DFT results

According to PBE+D3(BJ), an atomically thin sheet of monoclinic VAlSe₂S₂ (Pm, monoclinic) (2L) has a maximum local spin moment of 0.449 μB.
According to r2SCAN+U, rhombohedral AlCoO₃ (R3̄, rhombohedral) has a V/N of 8.5 Å³ per atom.
At the GGA-PBE level, rhombohedral Pt₃B₂ (R3̄c, rhombohedral) shows a net spin moment of 0.00 μB/atom.
At the GGA-PBEsol level, alpha-magnesium hydride ([110] axis strained uniaxially by -1%) shows a VRH shear modulus G of 32.79 GPa, a modulus of elasticity (Hill average) of 81.52 GPa, a total energy per atom referenced to zero strain of 0.364 meV/atom, a Voigt-Reuss-Hill Poisson ratio ν_VRH of 0.243 and a polycrystalline longitudinal sound velocity of 8.120 km/s.
According to r²SCAN, hexagonal La₅Sb₃As (P6₃/mcm, hexagonal) has a density of 6.66 g/cm^3, a formation energy with respect to competing phases of 36 meV/atom, a crystal binding energy relative to isolated atoms of 4.77 eV per atom and a DOS(EF) of 0.60 per eV per atom.
At the HSE level, rhombohedral SnPO₃F (tin(II) monofluorophosphate) (R3, rhombohedral) shows a calculated minimum direct band gap of 5.48 eV.
According to r2SCAN+rVV10, rhombohedral InScSe₂ (R3̄m, rhombohedral) has a density of 5.27 g/cm^3, a formation energy with respect to competing phases of 36 meV/atom and a crystal binding energy relative to isolated atoms of 4.43 eV per atom.
According to r²SCAN, orthorhombic HfGeNb₂O₈ (Pmm2, orthorhombic) (remark: doubtful: it includes the strain energy of another functional's geometry) has a formation energy of -2.58 eV per atom.
According to r²SCAN, orthorhombic FeRb₂O₃ (Cmcm, orthorhombic) has a density of 4.55 g/cm^3 and a crystal binding energy relative to isolated atoms of 4.07 eV per atom.
According to GGA-PBEsol, CuAu-ordered Ga₀.₅Al₀.₅N (remark: without LO-TO splitting) has a highest phonon wavenumber at q = 0 (without LO–TO splitting) of 687 cm^-1.
According to HSE, rhombohedral TaZnF₆ (R3̄m, rhombohedral) has a calculated band gap Eg of 4.77 eV.
According to r²SCAN, KRh6Ge4 (P-6m2) has a density of 9.13 g/cm^3, a crystal binding energy relative to isolated atoms of 4.93 eV per atom and a DOS(EF) of 0.47 per eV per atom.
At the GFN1-xTB (tight binding) level, CaF2-type nickel disilicide shows a V/N of 15.0 Å³ per atom. As measured, NiSi2 (Fm-3m) has a volume of 13.17 Å³/atom (diffraction).
According to r²SCAN, tetragonal Si₂N (P4₂/mnm, tetragonal) has a calculated band gap Eg of 0.00 eV.
At the PBE+D3(BJ) level, a sheet of TiSnS4 (Cm) (1 layer) shows an energy of cleavage of 0.38 J m-2.
At the r²SCAN level, cubic ZnBeMn₆C₂ (Fm3̄m, cubic) shows a largest local moment of 3.01 μB, a μ_0M_s of 1.85 T, an abs((N_↑ − N_↓)/(N_↑ + N_↓)) at EF of 12 % and a FM stabilisation energy against the most favourable competing order of 20.1 meV per magnetic atom.
According to r²SCAN, hexagonal SrSb₂O₆ (strontium metaantimonate) (P6₃/mcm, hexagonal) has a density of 5.40 g/cm^3, a formation energy with respect to competing phases of -100 meV/atom and a crystal binding energy relative to isolated atoms of 4.74 eV per atom.
At the r²SCAN level, gamma-titanium aluminide (P4/mmm, tetragonal) shows a r2SCAN electron-phonon resistivity at 300 K in the lowest-resistivity direction of 14.38 μΩ cm, a resistivity anisotropy ρ_max/ρ_min (r2SCAN) of 1.82, a phonon-limited resistivity at 77 K from the Ziman formula (r2SCAN) of 1.94 μΩ cm, a phonon-limited (1/ρ)(dρ/dT) at T = 300 K from r2SCAN of 0.386 % per K, an electron transport lifetime τtr at 300 K (Drude model, r2SCAN) of 11.5 fs and a plasma energy ħω_p (r2SCAN) of 5.02 eV.
At the r²SCAN level, tetragonal Sn₂InCl₅ (I4/mcm, tetragonal) shows a net spin moment of 0.00 μB/atom.
According to RPBE, tetragonal Cd₃Hf (I4/mmm, tetragonal) has a DOS within ~0.2 eV of EF of 0.729 states/eV per atom and a mean magnitude of the group velocity on the Fermi surface of 4.468 10⁵ m/s.
At the r²SCAN level, Zr2Hg (I4/mmm) shows a density of 9.46 g/cm^3, a formation energy with respect to competing phases of 30 meV/atom, a crystal binding energy relative to isolated atoms of 4.14 eV per atom and a DOS(EF) of 0.97 per eV per atom.
At the LDA (VWN) level, BaAlGeH (P3m1) (-1% biaxial strain in the (0001) plane) shows a calculated band gap Eg of 0.72 eV.
According to r2SCAN+rVV10, PbTe (Pm-3m) has a formation energy of -0.24 eV per atom. In experiments on PbTe (Fm-3m), the formation enthalpy is -70.7 kJ/mol (298 K).
At the GGA-PBEsol level, cubic GaIrLi₂ (F4̄3m, cubic) shows a density of 8.829 g/cm^3, a nearest-neighbor distance averaged over all atoms of 2.564 Å, a unit-cell edge length a of 5.920 Å and a mean Ir-site bond distance (CN = 8) of 2.564 Å.